Values from experiment

Experiments find that K2AgSb (C2221, 16 atoms per cell, diffraction) has a volume of the unit cell of 543.5 Å³.
Experiments find that Ca10(PO4)6O (oxyapatite, P-6, 41 atoms per cell) has a volume of the unit cell of 530.1 Å³.
Experiments find that LaB6 (Pm-3m, Z = 1) has a volume of the unit cell of 71.73 Å³.
Experiments find that PWO5 (Pnma, Z = 4, single crystal, single-crystal X-ray diffraction at room temperature) has a volume of the unit cell of 383.6 Å³.
Experiments find that Rb3As11 (Pbcn, 56 atoms per cell, diffraction) has a volume of the unit cell of 1802 Å³.
Experiments find that C5H6IN3O2 (P212121, 68 atoms per cell, single crystal, 173 K, single-crystal X-ray diffraction) has a volume of the unit cell of 834.8 Å³.
Experiments find that Cu3Au (Cu3Au type (L1_2), Pm-3m, 4 atoms per cell) has a volume of the unit cell of 53.16 Å³.
Experiment gives Na3FeO3 (Cc, Z = 8, diffraction) a volume of the unit cell of 786.6 Å³.